DFT results

PET-OMat-S (machine-learned potential) gives BaCa<sub>2</sub>Br<sub>6</sub> (No. 162) a volume of 38.1 Å³/atom. revTPSS predicts that rhombohedral elemental sulfur (remark: it relaxed far from the starting structure) has a volume of 36.6 Å³/atom. Experimentally, S (R-3) has a volume of 23.56 Å³/atom (183 K, diffraction). r²SCAN gives YMg<sub>9</sub>Au<sub>3</sub> (No. 12) a volume of 20.6 Å³/atom. r²SCAN gives La2Pt6Al (P-3m1) a volume of 19.0 Å³/atom. r²SCAN predicts that Sc<sub>3</sub>AuGe<sub>3</sub> (No. 12) has a volume of 18.9 Å³/atom. r2SCAN+U+rVV10 predicts that Mn(OH)Cl (No. 62) has a volume of 14.1 Å³/atom. SevenNet-0 (machine-learned potential) predicts that Mg<sub>3</sub>GaN<sub>3</sub> (No. 123) has a volume of 11.9 Å³/atom. r²SCAN predicts that disilver selenide (Ag<sub>2</sub>Se) (No. 225) has a volume of 21.8 Å³/atom. In the lab, Ag2Se (P212121) shows a volume of 19.80 Å³/atom (diffraction). r²SCAN predicts that ZrCo<sub>3</sub>Ge<sub>3</sub> (No. 11) (treated as non-magnetic) has a volume of 14.9 Å³/atom. PBEsol gives Ti<sub>4</sub>NiGaN<sub>2</sub> (No. 187) (-1.5% axial strain in the [1-100] direction) a volume of 12.0 Å³/atom. PBEsol gives MgZnS<sub>2</sub> (No. 156) a volume of 20.9 Å³/atom. r2SCAN+U gives ZnNiGeO<sub>4</sub> (No. 63) a volume of 10.8 Å³/atom. r²SCAN gives CeCr<sub>6</sub>S<sub>8</sub> (No. 148) a volume of 18.4 Å³/atom. r²SCAN gives Na<sub>4</sub>CrRh<sub>3</sub>S<sub>8</sub> (No. 166) a volume of 17.7 Å³/atom. r²SCAN predicts that Sc<sub>4</sub>HfAs<sub>5</sub> (No. 71) has a volume of 20.2 Å³/atom. rVV10 predicts that LiMgCl<sub>2</sub>Br (No. 11) has a volume of 22.3 Å³/atom. r2SCAN+U predicts that CaVSi<sub>4</sub>O<sub>10</sub> (No. 130) has a volume of 13.1 Å³/atom. r²SCAN predicts that SrTcO<sub>3</sub> (No. 74) has a volume of 12.4 Å³/atom. r²SCAN gives Ag<sub>3</sub>GaS<sub>3</sub> (No. 14) a volume of 20.6 Å³/atom. r2SCAN+U predicts that KMgUCl<sub>6</sub> (No. 163) has a volume of 30.7 Å³/atom. r²SCAN gives Sr3AsCl3 (Pm-3m) a volume of 32.3 Å³/atom. PBEsol gives PtMn (No. 123) (ε<sub>biax</sub> = +1.5% in the (110) plane) a volume of 14.1 Å³/atom. Experiment gives unstrained PtMn (P4/mmm) a volume of 14.66 Å³/atom (diffraction). r²SCAN gives Ba<sub>3</sub>Zn<sub>3</sub>N<sub>4</sub> (No. 52) a volume of 19.3 Å³/atom. r²SCAN predicts that Zn<sub>2</sub>GaSbN<sub>4</sub> (No. 82) has a volume of 12.4 Å³/atom. r²SCAN predicts that Na<sub>2</sub>ZnRh<sub>2</sub>O<sub>6</sub> (No. 12) has a volume of 11.8 Å³/atom. r²SCAN gives Bi<sub>2</sub>GaO<sub>6</sub> (No. 136) a volume of 12.9 Å³/atom. r²SCAN predicts that Mg<sub>2</sub>Pd<sub>3</sub>In (No. 164) has a volume of 16.3 Å³/atom. vdW-DF-cx gives MoSeTe (R3m) (-3% biaxial strain in the (0001) plane) a volume of 21.3 Å³/atom. r2SCAN+U predicts that MoP2O7 (C2) has a volume of 12.1 Å³/atom. Measurements on MoP2O7 (Pa-3) find a volume of 12.53 Å³/atom (diffraction). r²SCAN predicts that Ta<sub>2</sub>BAs (No. 194) has a volume of 14.7 Å³/atom. PBEsol predicts that AgIn<sub>3</sub> (No. 123) has a volume of 22.5 Å³/atom. r2SCAN+U gives α-dicobalt diphosphate (No. 14) a volume of 11.1 Å³/atom. Experiment gives Co2P2O7 (C2/m) a volume of 11.36 Å³/atom (298 K, diffraction).